First-principles data

Formula	Space group	Case	Functional	DMFT band gap in the paramagnetic phase [eV]	Largest PM-state long-lived site magnetic moment along one axis calculated with DMFT [μ_B]	Maximum root-mean-square z component of the instantaneous local moment in DMFT [μ_B]	experiment
VMnMgSe$_3$	No. 156	double counting: following, kelvin: 600	PBEsol+DMFT at 600 K, paramagnetic	1.7	4.8	4.82	-
CoSbOF$_5$	No. 13	double counting: following, kelvin: 600	PBEsol+DMFT at 600 K, paramagnetic	2.5	2.9	2.94	-
Mn(HCO$_3$)$_2$	No. 14	double counting: following, kelvin: 600	PBEsol+DMFT at 600 K, paramagnetic	4.7	4.9	4.86	-
SrLaMnO4	I4mm	double counting: following, kelvin: 600	PBEsol+DMFT at 600 K, paramagnetic	0.5	3.8	3.94	-
rhombohedral CrCl$_3$	-	double counting: following, kelvin: 600	PBEsol+DMFT at 600 K, paramagnetic	2.2	3.0	3.21	CrCl3 (R-3): optical gap 1.76 eV (single crystal, low-temperature absorbance)
Na2CoTcO4	P2/m	double counting: following, kelvin: 600	PBEsol+DMFT at 600 K, paramagnetic	1.4	2.9	2.90	-
MgFeMoO4	Imma	double counting: following, kelvin: 600	PBEsol+DMFT at 600 K, paramagnetic	1.0	4.8	4.78	-
AlNiNa$_2$O$_4$	No. 12	double counting: following, kelvin: 600	PBEsol+DMFT at 600 K, paramagnetic	0.0	1.0	1.37	-
ilmenite MnCoO$_3$	-	double counting: following, kelvin: 600	PBEsol+DMFT at 600 K, paramagnetic	2.5	3.0	3.14	-
Ni$_2$LiO$_4$	No. 74	double counting: following, kelvin: 600	PBEsol+DMFT at 600 K, paramagnetic	0.0	0.9	1.35	-
Cs2Ag2CrSe4	Ibam	double counting: following, kelvin: 600	PBEsol+DMFT at 600 K, paramagnetic	0.0	2.3	2.72	-
NiLiO$_2$	No. 88	double counting: following, kelvin: 600	PBEsol+DMFT at 600 K, paramagnetic	0.0	1.0	1.36	NiLiO2 (R-3m): band gap 0.4 eV (powder)